Calculated properties

formula & symmetry & system & method & remark & calculated VBM–CBM gap [eV] & experimental value \\
\hline
tetragonal Cd1 Se4 Si1 Zn1 & #82 & - & HSEsol & - & 2.68 & - \\
trigonal Li2 Rb1 Sb2 Sc1 & #164 & - & HSE06 & - & 1.00 & - \\
Fr2Sb3 & Fmmm & - & r²SCAN+rVV10 & - & 0.48 & - \\
Co3Ir & Pm-3m & - & HSE06 & - & 0.00 & - \\
TaFeRuAl & F-43m & - & HSE06 & - & 1.18 & - \\
Nb2Se & P4/nmm & - & HSE06+D3(BJ) & - & 0.00 & - \\
rhombohedral Hg1 Mg1 S4 Zn2 & #160 & - & HSE06 & - & 1.94 & - \\
BaAs2 & P21/m & - & HSE06 & - & 0.00 & - \\
monoclinic Ag2 In2 S1 Te3 & #5 & - & G0W0 with spin-orbit coupling & - & 0.98 & - \\
monoclinic Al2 Be2 Mg2 Te7 & #5 & - & HSE06 & - & 2.76 & - \\
hexagonal As1 Be1 Na1 & #194 & - & HSE06 & - & 1.98 & - \\
tetragonal C1 Fe1 Mg1 Rh2 & #123 & - & HSE06 & - & 0.00 & - \\
scheelite calcium tungstate & - & - & GW (G0W0 from r²SCAN) & - & 6.57 & - \\
rhombohedral Pu1 Rb1 Te2 & #166 & - & HSE06 & - & 1.38 & - \\
Y₅.₃₃₃In₀.₆₆₇WO₁₂ & #148 & random substitutional alloy & HSE06 & - & 4.52 & - \\
tetragonal Ba3 Bi2 Ca2 O2 & #115 & same cell size and shape as Sr₃Ca₂Bi₂O₂ & HSE06 & - & 0.83 & - \\
trigonal Ge2 Te3 & #162 & - & HSEsol & - & 0.00 & - \\
calcite-type TiBO3 & R-3c & - & HSE06 & - & 2.54 & - \\
tetragonal Co1 Cr1 Ga1 O4 & #91 & - & r²SCAN+U & - & 3.01 & - \\
orthorhombic Co4 Nb1 Ta4 W2 Zr1 & #38 & biaxially strained by +1.5% in the (001) plane, cell otherwise fixed & HSE06 & - & 0.00 & - \\
KNbTeO6 & Ima2 & - & HSE06 & - & 4.31 & - \\
Ca₂RuSbO₇ & #227 & random substitutional alloy & HSE06 & - & 0.91 & - \\
ScCo3GeC & P6/mmm & - & HSE06 & - & 0.00 & - \\
tetragonal Ni4 S1(001) & #114 & 7.5 Å thick film & r2SCAN & - & 0.00 & - \\
delafossite KErSe₂ & - & - & HSE06 & 4f levels left out & 2.74 & - \\
PbBi2S4 & Pnma & - & BEEF-vdW & it relaxed far from the starting structure & 1.17 & - \\
CsNaCdSe2 & I-4m2 & on the lattice of CsNaCdS2 & HSE06 & - & 2.37 & - \\
monoclinic Al3 Ga1 N4 & #8 & - & DD-RSH-CAM with spin-orbit coupling & - & 5.65 & Al0.75Ga0.25N (alloy, wurtzite, P63mc): band gap = 5.25 eV (film, 300 K, deep-UV photoluminescence) \\
cubic Ni4 Pd1 S8(001) & #216 & 9.4 Å thick film & HSE06 & - & 0.00 & - \\
monoclinic Au1 Cl2 Cs4 H1 & #10 & - & HSE06 & - & 3.35 & - \\
monoclinic Ag1 Br4 I1 Pb2 & #12 & - & HSE06 & - & 3.26 & - \\
tetragonal Ga1 K1 Po2 & #140 & - & HISS & - & 1.19 & - \\